First-principles data

formula & space group & case & theory & remark & result & experimental value \\
\hline
TiNb₂Pt & P4₂/mmc & neutral vacant Ti site, relative to the pure elements, supercell of 32 atoms & HSE & doubtful: it includes the strain energy of another functional's geometry & defect formation enthalpy ΔHf 3.33 eV & - \\
C₁₈H₁₈GeSn & P1̄ & - & r²SCAN+rVV10 & - & Vzz at the Sn nucleus 4.48 ×10²¹ V/m²; asymmetry parameter of the electric field gradient at Sn 0.08; Vzz at the Ge nucleus 2.42 ×10²¹ V/m²; asymmetry parameter of the electric field gradient at Ge 0.98; Ge quadrupolar coupling constant CQ (absolute value) 11.5 MHz; highest pure quadrupole resonance frequency of germanium 1.76 MHz & - \\
rock-salt thulium phosphide & - & - & r²SCAN & - & Tm 5d electron count per atom (filled states) 2.0; P 3p electron count per atom (filled states) 4.0; normalized first moment of the occupied P 3p projected density of states about EF -2.35 eV & - \\
alpha-quartz germanium dioxide & - & Al substitutional on Ge next to a vacant O site & HSE & a lower state of Al_Ge–v_O(+2) may be missing; shallow levels aren't counted & highest stable q 2 e & - \\
FrCrBr₃ & C2/m & - & r²SCAN+U+rVV10 & - & magnetic moment 0.00 μ_B/atom & - \\
Ta4W5 & P-3m1 & - & r²SCAN & - & Ta 5d electron count per atom (filled states) 4.0; normalized first moment of the occupied Ta 5d projected density of states about EF -2.18 eV; W 5d electron count per atom (filled states) 5.0; normalized first moment of the occupied W 5d projected density of states about EF -2.17 eV & - \\
NaNiTc2O8 & C2/m & - & r²SCAN+U & - & theoretical E_CBM − E_VBM in the gapped spin channel 3.00 eV & - \\
amorphous Sn59Al25Ga16 oxide & - & - & r²SCAN+rVV10 & a learned potential made the glass & mass density 5.814 g/cm³; E 135.672 GPa; average coordination number of the cations 5.402; mean nearest-neighbour bond distance 1.989 Å; formation energy relative to the pure elements -2.102 eV/atom & - \\
InCrTe2 & P-3m1 & - & r²SCAN+rVV10 & - & Fermi-level density of states 0.32 per eV per atom & - \\
paraelectric lithium niobate & - & hole-type charge carriers & r²SCAN with spin–orbit coupling & - & (PF/τ)_max (300 K) 24 ×10¹⁰ W/(m K² s); (PF/τ)_max (600 K) 44 ×10¹⁰ W/(m K² s); (PF/τ)_max (900 K) 56 ×10¹⁰ W/(m K² s) & - \\
MnRu2Ir5 & I4/mmm & - & r²SCAN with spin–orbit coupling & - & magnetic anisotropy constant K -6.89 MJ/m³; magnetic anisotropy energy (MAE) -4.8 meV per magnetic atom; magnetization due to electron spin 0.27 T & - \\
Mg₂ScZn & I4/mmm & - & GGA-PBEsol & - & heat of formation -0.18 eV/atom & - \\
PtCu₃ & R3̄m & - & EAM (force field) & - & lowest optical phonon frequency at Γ (imaginary shown as negative) 55.53 cm⁻¹ & - \\
(0 1 0) Tl₂W₂O₇ surface & P2₁/c & - & r²SCAN & - & surface energy σ 0.17 J/m² & - \\
Rh₃Cu & I4/mmm & - & anisotropic Eliashberg theory in r²SCAN & - & Tc (anisotropic Eliashberg, r2SCAN, any SOC correction included) 0.2 K & - \\
AgNiF₆ & P2₁/c & at 600 kelvin & r²SCAN+U & - & median MFP of heat-carrying phonons 10 nm; median group speed of heat-conducting phonon modes 3.0 km/s; τ_median of heat-conducting phonons 3.3 ps & - \\
Pmmn TaNi3(010) on R-3m RbTbSe2(10-14) & - & - & r²SCAN+rVV10 with HSE06 band edges & this method failed a lab check: a barrier's change between two metals on one substrate; 4f levels left out & n-type barrier height 0.65 eV; p-type barrier height 1.89 eV & - \\
magnesium telluride & F4̄3m & -2.4% uniaxial strain parallel to [001] & DSH & - & theoretical minimum direct band gap 3.668 eV & unstrained MgTe (F-43m): band gap 3.5 eV (quoted in the Experimental column of Table 1) \\
Ba₃Si₂B₆O₁₆ & P1̄ & F substitutional on O, 2i site at (0.2, 0.32, 0.99) & HSE & - & charge-state transition level (+/-) referenced to the VBM 4.76 eV; charge-state transition level (+/-) under the CBM 2.61 eV & - \\
P6₃/mmc WB₂(0001) on Pm3̄n Cr₃Si(111) & - & - & r²SCAN+rVV10 & - & work per unit area to separate the interface into two free surfaces 5.49 J/m²; shortest film–substrate distance 2.32 Å; work function of WB₂ minus that of Cr₃Si 0.73 eV & - \\
Ca₃Rh₃Zn & Cmcm & - & r²SCAN & - & unscreened Drude plasma frequency ħω_p 2.69 eV; minimum unscreened plasma energy over polarizations 1.85 eV; lowest bulk plasmon energy 9.86 eV; plasmonic quality factor −ε1/ε2 at 633 nm 0.09; solar absorptance αs (opaque) 45 %; daylight transmittance of a 10 nm film 27 % & - \\
Tm(SeO3)Cl & Pnma & at 600 K & r²SCAN & - & frequency below which phonons contribute 50% of κL in 100 nm grains 47 cm⁻¹; frequency below which phonons contribute 90% of κL in 100 nm grains 196 cm⁻¹ & - \\
Ba₆Fe₂₅S₂₇ & P4̄m2 & - & r²SCAN & - & Ba 5p electron count per atom (filled states) 6.0; centroid of the occupied Ba 5p PDOS (E_VBM = 0) -13.97 eV; Fe 3d electron count per atom (filled states) 6.6; centroid of the occupied Fe 3d PDOS (E_VBM = 0) -3.20 eV; S 3p electron count per atom (filled states) 5.0; centroid of the occupied S 3p PDOS (E_VBM = 0) -4.55 eV & - \\
CaScMg₂ & P4/mmm & - & r²SCAN & - & avg. Bader vol. (Ca) 17.8 Å^3; avg. Bader vol. (Sc) 20.7 Å^3; avg. Bader vol. (Mg) 34.8 Å^3 & - \\
CaGdON & P4/mmm & - & HSE & - & theoretical direct gap Eg^dir 0.81 eV & - \\
InNbO4 & C2/m & neutral Nb vacancy & r²SCAN & - & change in total cell magnetization due to one vacancy 1 μ_B & - \\
HfPdGa₂ & Pnma & - & r²SCAN & - & volume-normalised absorption cross-section of a small spherical particle in water over 400–700 nm 11 μm²/μm³; volume-normalised absorption cross-section of a small spherical particle in water over 700–1350 nm 3.6 μm²/μm³ & - \\
CeCu2Si2 & I4/mmm & - & BLYP & - & Ce spin moment 0.62 μ_B & ordered moment 0.1 μB (for Ce, spin-density wave, stoichiometric, approximate, neutron scattering) \\
CuPt₄ & I4/m & ε_biax = +1.6% in the (001) plane & PET-MAD-S 1.6 (machine-learned potential) & - & lowest optical phonon frequency at Γ (imaginary shown as negative) 87.17 cm⁻¹ & - \\
Y₃RhPtIn₃Ge & P6̄ & - & r²SCAN & - & avg. Bader vol. (Y) 15.9 Å^3; avg. Bader vol. (Rh) 23.4 Å^3; avg. Bader vol. (Pt) 29.6 Å^3; avg. Bader vol. (In) 22.2 Å^3; avg. Bader vol. (Ge) 28.8 Å^3 & - \\
Sr₂Ni₂Cu & R3̄m & - & r²SCAN+rVV10 & - & heat of formation 0.00 eV/atom & - \\
Ti₃NbRh₂ & P4/mmm & - & r²SCAN & - & unscreened Drude plasma frequency ħω_p 4.17 eV; minimum unscreened plasma energy over polarizations 2.53 eV; lowest bulk plasmon energy 10.70 eV; plasmonic quality factor −ε1/ε2 at 633 nm 0.07; solar absorptance αs (opaque) 38 %; daylight transmittance of a 10 nm film 23 % & - \\